Calculated properties

When K2O6BrCl in No. 160 is calculated with PBEsol, the static k value is 6.4.
In experiments on unstrained ZnS (β, F-43m), the static permittivity is 8.3. We ran PBE on zinc-blende ZnS in F-43m (+2.4% biaxial strain in the (001) plane) and found that its static k value is 9.7.
We ran r²SCAN on E-type terbium disilicate in No. 62 and found that its static k value is 9.7.
We ran r²SCAN on NaBiSn2Te4 in No. 12 and found that its static k value is 239.5.
We ran PBEsol on SrPbF4 in R-3m and found that its static k value is 15.9.
Measurements on YScO3 (amorphous) find a static permittivity of 17 (film). When yttrium scandate (YScO3) in No. 148 is calculated with PBEsol, the static k value is 18.2.
When NaCu3O2 in No. 166 (under an applied pressure of 2.5 GPa) is calculated with PBEsol, the static k value is 8.8.
When RuSbAs in Pmn21 is calculated with r²SCAN, the static k value is 33.7.
As measured, unstrained PbTiO3 (tetragonal perovskite, P4mm) has a static permittivity of 200 (298 K). We ran PBEsol on tetragonal lead titanate ((110) in-plane biaxial strain of +2%) and found that its static k value is 65.7.
We ran PBEsol on GaAl2As3 in No. 44 and found that its static k value is 12.8.
In experiments on Bi2Te3 (R-3m), the static permittivity is 290 (single crystal, in the basal plane, 15 K, far-infrared reflectivity). When Bi2Te3 in P-3m1 is calculated with r2SCAN+rVV10, the static k value is 55.3.
When RbVMoO6 in No. 9 is calculated with r²SCAN, the static k value is 23.2.